Computed values

| compound | space group | method | largest magnetic moment from the spin density integrated over an atomic sphere [μB] | measured |
|---|---|---|---|---|
| LuV$_{2}$O$_{6}$ | #2 | r2SCAN+U | 0.70 | - |
| CrRhAs | #189 | DFT (r2SCAN) | 3.42 | ordered moment = 2.21 μB (for Cr, 3.5 K, neutron powder diffraction) |
| KCeAuTe3 | P21/m | r2SCAN+rVV10 | 0.40 | - |
| Nb$_{2}$MnFe | #225 | DFT (r2SCAN) | 1.79 | - |